According to lab measurements, Y (P63/mmc, 2 atoms per cell, diffraction) has a unit cell volume of 66.02 Å³. In the laboratory, PtAl2 (fluorite, Fm-3m, 12 atoms per cell, 298 K) shows a unit cell volume of 206.4 Å³. According to lab measurements, Na2Ca2Ta3O10 (I4/mmm, Z = 2, diffraction) has a unit cell volume of 433 Å³. In the laboratory, Si3N4 (β, P63/m, Z = 2) shows a unit cell volume of 145.9 Å³. In the laboratory, YFeO3 (orthorhombic perovskite, Pnma, 20 atoms per cell, powder, 300 K, Pnma setting, XRD Rietveld refinement) shows a unit cell volume of 224.9 Å³. According to lab measurements, AgF (cF8, Fm-3m, 8 atoms per cell) has a unit cell volume of 119.1 Å³. According to lab measurements, Sn (gray tin, diamond, Fd-3m, 8 atoms per cell, 298 K) has a unit cell volume of 269.6 Å³. According to lab measurements, CaCO3 (R-3c, hexagonal axes, Z = 6, diffraction) has a unit cell volume of 367.3 Å³. In the laboratory, C17H22 (P-1, 78 atoms per cell, 223 K, diffraction) shows a unit cell volume of 673.4 Å³. According to lab measurements, Ca (bcc, Im-3m, 2 atoms per cell, phase stable above 464 C) has a unit cell volume of 89.31 Å³. According to lab measurements, BaZnBi2 (tetragonal, isostructural with SrMnBi2, I4/mmm, Z = 4, powder XRD refinement) has a unit cell volume of 518.4 Å³. In the laboratory, CsFeAgF6 (Pnma, Z = 4, diffraction) shows a unit cell volume of 585.8 Å³. In the laboratory, Si (δ, hP4, P63/mmc, 4 atoms per cell, metastable, decompressed from β-Si) shows a unit cell volume of 78.53 Å³. According to lab measurements, Ce2TeO2 (I4/mmm, Z = 2, diffraction) has a unit cell volume of 213.8 Å³. In the laboratory, HfC (NaCl type, Fm-3m, 8 atoms per cell, 953 K) shows a unit cell volume of 99.77 Å³. In the laboratory, Cd (P63/mmc, 2 atoms per cell, 293 K) shows a unit cell volume of 43.16 Å³. According to lab measurements, Cs2KYCl6 (elpasolite (cubic K2NaAlF6 type), Fm-3m, Z = 4, powder X-ray diffraction) has a unit cell volume of 1378 Å³. In the laboratory, CaAl2Si2H4O10 (orthorhombic room-temperature phase (Cmcm), Cmcm, 76 atoms per cell, 300 K, X-ray diffraction) shows a unit cell volume of 674.8 Å³. In the laboratory, LaRu4Sb12 (filled skutterudite, Im-3, 34 atoms per cell) shows a unit cell volume of 798.7 Å³. In the laboratory, CoGa2O4 (spinel, Fd-3m, Z = 8, quenched from 1073 K, X-ray diffraction) shows a unit cell volume of 576.8 Å³. According to lab measurements, Al3Ti (tI8, I4/mmm, 8 atoms per cell) has a unit cell volume of 126.8 Å³. In the laboratory, NiAs (nickeline, P63/mmc, 4 atoms per cell) shows a unit cell volume of 57 Å³. In the laboratory, SmNiIn (Fe2P type, P-62m, Z = 3) shows a unit cell volume of 189.2 Å³. According to lab measurements, Zr5Si3 (P63/mcm, 16 atoms per cell, impurity-stabilised (C, N, B or O)) has a unit cell volume of 297.5 Å³.